DFT results

* GaIrSi₆ (space group R3̄): r²SCAN atomic volume 16.4 Å³/atom
* In₂MoO₁₀Te₂ (space group P2₁/c), F_O, site 4e at 0.08 0.05 0.33, in the growth that favours it most: r2SCAN+rVV10 with HSE06 band edges ΔE_f(q = +1) with the Fermi energy at the VBM -1.64 eV, ΔE_f(q = 0) with the Fermi energy at the VBM 1.46 eV, ΔE_f(q = -1) with the Fermi energy at the VBM 5.30 eV
* Ir₃Rh₃V₂ (space group Pmmm): r²SCAN mean atoms-in-molecules (AIM) basin volume for V 8.7 Å3, mean atoms-in-molecules (AIM) basin volume for Rh 14.2 Å3, mean atoms-in-molecules (AIM) basin volume for Ir 16.3 Å3
* Ti5N2 (space group C2/c): r²SCAN atomic volume 13.1 Å³/atom
* Bi₄La₅Sb (space group I4/m): r2SCAN+rVV10 E_F-referenced center of mass of the occupied Bi 6p partial DOS -1.66 eV, 5s orbital population per Sb atom (occupied states) 1.5, E_F-referenced center of mass of the occupied Sb 5s partial DOS -8.59 eV, 5p orbital population per Sb atom (occupied states) 3.8, E_F-referenced center of mass of the occupied Sb 5p partial DOS -1.78 eV
* SrCuSi4O10 (space group P4/ncc): r²SCAN E_f -2.81 eV per atom
* hexagonal close-packed Zr: r²SCAN atomic volume 23.5 Å³/atom; vs experiment: volume = 23.28 Å³/atom (diffraction)
* La14YMg (space group Amm2): r²SCAN E_f 0.01 eV per atom
* CrNaSeS (space group R3m): r²SCAN magnetization M 0.75 Bohr magnetons per atom
* BeCN₂ (space group I4̄m2): HSE computed minimum direct band gap 5.53 eV
* Y3Si5 on GaN(0001): r²SCAN interface energy E_int 0.71 J m⁻²
* scotlandite (PbSO₃), positive charge carriers (holes): HSE06 + spin-orbit coupling peak thermoelectric power factor per relaxation time at 300 K 7.6 ×10¹⁰ W/(m K² s), peak thermoelectric power factor per relaxation time at 600 K 20 ×10¹⁰ W/(m K² s), peak thermoelectric power factor per relaxation time at 900 K 34 ×10¹⁰ W/(m K² s)
* Al₂NiMn (space group I4/mmm), (100) surface: r²SCAN work function Φ 4.63 eV
* NbMoRh6 (space group P4/mmm): r²SCAN size of the Mo NMR quadrupolar coupling C_Q 0.400 MHz, highest nuclear quadrupole resonance frequency of molybdenum 0.120 MHz
* ZrSrSi₂O₇ (space group C2): r²SCAN principal EFG component V_zz at the Sr site 12.6 ×10²¹ V/m², quadrupole asymmetry parameter for strontium 0.60, size of the Sr NMR quadrupolar coupling C_Q 92.6 MHz, highest nuclear quadrupole resonance frequency of strontium 15.0 MHz, principal EFG component V_zz at the Zr site -6.40 ×10²¹ V/m², quadrupole asymmetry parameter for zirconium 0.43
* AgYBaS₃ (space group C2/m): HSE computed bandgap 1.83 eV